PBEsol predicts that NbMo2CN2 (No. 187) has a lowest optical phonon at the zone centre (negative if imaginary) of 173.9 cm⁻¹, a resistivity from phonons at 300 K (in the basal plane) of 13.46 μΩ cm, a resistivity from phonons at 300 K (along c) of 15.92 μΩ cm, an electron-phonon coupling constant λ of 0.262 and an electrons' mean free path at 300 K of 11.31 nm.
r²SCAN gives Sr6HgRe12O48 (No. 16) a volume of 19.8 Å³/atom.
r²SCAN gives CaMn4Fe3O12 (No. 204) a largest atomic moment of 3.58 μB, a magnetisation of 0.00 T, a size of the spin polarisation at Fermi level of 100 % and a lead of parallel spins over the best other order of -94 meV per magnetic atom.
r²SCAN gives LiHfIrSn (No. 216) a density of 12.43 g/cm³ and a cohesive energy of 5.39 eV/atom.
When unstrained BN (F-43m) is measured, the volume is 5.91 Å³/atom (diffraction). PBEsol gives BN (No. 216) (under uniaxial strain of +3.6% in the [001] direction) a volume of 6.0 Å³/atom.
PBEsol gives a neutral vacant indium site (Va_{In}) in CuPt-ordered InGaAs2 (No. 160) (supercell of 28 atoms) a mean outward shift of the defect site's first shell of neighbours of -0.436 Å and a largest shift of a host atom of 0.521 Å.
r2SCAN+D3(BJ) gives a freestanding sheet of Cd3Br4Cl2 (No. 2) (2-layer) a cleavage energy of 0.20 J/m2.
HSE06+D3 predicts that BiCdO2Cl (I4mm) has a theoretical least direct gap of 3.00 eV, a theoretical band gap with spin-orbit coupling of 2.47 eV, a density of 7.50 g/cm³ and an energy above competing phases of 75 meV/atom.
PBEsol predicts that hcp Re has a density of states within about 0.2 eV of the Fermi level of 0.788 states/eV per atom, a Drude plasma energy (mean over directions) of 7.746 eV, a Drude plasma energy (in the basal plane) of 7.122 eV, a Drude plasma energy (along c) of 8.862 eV, a resistivity times mean free path, ρλ (mean over directions) of 5.823 10⁻¹⁶ Ω m² and a resistivity times mean free path, ρλ (in the basal plane) of 6.855 10⁻¹⁶ Ω m².
Experimentally, Bi2O3 (P21/c) has a formation enthalpy of -573.2 kJ/mol. r2SCAN+D4 predicts that Bi2O3 (C2) has an energy of formation of -1.25 eV/atom.
r²SCAN predicts that K2Se2 (No. 189) has an energy of formation of -1.12 eV/atom.
As measured, HfSiO4 (I41/amd) has a formation enthalpy of -2050 kJ/mol (powder, 298 K, drop solution calorimetry). r2SCAN+rVV10 gives hafnon (HfSiO4) an energy of formation of -3.51 eV/atom.
Measurements on BeH2 (amorphous) find a density of 0.65 g/cm³ (298 K). PBEsol gives BeH2 (No. 152) a density of 0.842 g/cm³, a mean distance to the nearest neighbour of 1.430 Å, a lattice constant a of 4.093 Å, a lattice constant c of 4.496 Å and a mean distance from the H site to its 2 nearest neighbours of 1.432 Å.
As measured, unstrained NaRhO2 (R-3m) has a volume of 10.75 Å³/atom (diffraction). PBEsol gives O3-NaRhO2 (No. 166) (ε_biax = -1.5% in the (0001) plane) a volume of 10.5 Å³/atom.
DD-r2SCANH with spin-orbit coupling gives Li5CuO4 (No. 12) a theoretical band gap of 3.57 eV.
at 0 K, r2SCAN gives Rb3Nb2V3O14 (No. 157) a largest clamped Pockels coefficient r of 12.70 pm/V, a clamped n³r in the best direction of 84.4 pm/V and a largest clamped n³r over the permittivity along the field of 6.53 pm/V.
Experiment gives PdS (P42/m) a volume of 17.07 Å³/atom (diffraction). LDA predicts that PdS (No. 194) has a volume of 15.4 Å³/atom.
r²SCAN gives CsSc2AsS2 (No. 164) a net moment of 0.00 μB/atom.
LDA gives NaAs3 (No. 166) (remark: doubtful: the cell is unstable against strain in DFT) an elastic constant C11 of 12.62 GPa, an elastic constant C12 of 29.89 GPa, an elastic constant C13 of 19.44 GPa, an elastic constant C33 of 39.22 GPa and an elastic constant C44 of 1.43 GPa.
r2SCAN+U gives Bi2MgMnO6 (R3) a largest atomic moment of 2.59 μB, a magnetisation of 0.00 T and a lead of parallel spins over the best other order of -2 meV per magnetic atom.
G0W0 with spin-orbit coupling predicts that NaLaO2 (No. 141) has a theoretical band gap of 5.20 eV.
r2SCAN+rVV10 with independent particles and G0W0's gap, where absorption reaches 1 per μm gives RbSn2F5 (No. 44) (gap: G0W0, wavelength: 240, thickness: 500) (remark: by direct transitions alone, 0.06 eV above the indirect gap) a photon energy at which absorption reaches 1 per μm of 5.85 eV.
PET-MAD-S 1.6+D3(BJ) (machine-learned potential) predicts that B1 CaO (+1.6% strain along [111], no Poisson relaxation) has an energy relative to the unstrained cell of 2.186 meV/atom and a uniaxial stress, positive in tension of 3.273 GPa.
r²SCAN gives CdClF (No. 198) a density of 5.17 g/cm³, an energy above competing phases of 24 meV/atom and a cohesive energy of 2.99 eV/atom.
r2SCAN+rVV10 gives Cs2HfTe3 (No. 15) a bulk modulus of 18 GPa.
r2SCAN+rVV10 gives Cs3BAs2 (No. 15) a change of the mean refractive index with pressure of 42.43 10⁻³ per GPa, a largest stress-optic coefficient of 38.11 per TPa, a largest acousto-optic figure of merit for longitudinal sound of 85.1 10⁻¹⁵ s³/kg and a largest Brillouin figure n⁷p²/ρv of 1244.7 10⁻⁹ m² s/kg.
r²SCAN predicts that Ti4RhCd (No. 123) has a net moment of 0.00 μB/atom.
r2SCAN+U predicts that Hg2Mn3O8 (No. 12) has an energy of formation of -1.42 eV/atom.
r2SCAN+U predicts that NiPd2O3 (P4/mmm) has a density of 7.22 g/cm³, an energy above competing phases of 398 meV/atom and a states at Fermi level of 0.32 per eV per atom.
r2SCAN+rVV10 predicts that Li2CaTeI2 (No. 160) has an energy of formation of -1.52 eV/atom.
r2SCAN+U predicts that KNiCoF6 (No. 129) has a largest atomic moment of 3.07 μB, a magnetisation of 0.00 T and a lead of parallel spins over the best other order of -134 meV per magnetic atom.
r²SCAN gives Rb2ClF (No. 123) (remark: doubtful: it includes the strain energy of another functional's geometry) an energy of mixing from RbCl and RbF in the Fm-3m structure of 108.3 meV/atom.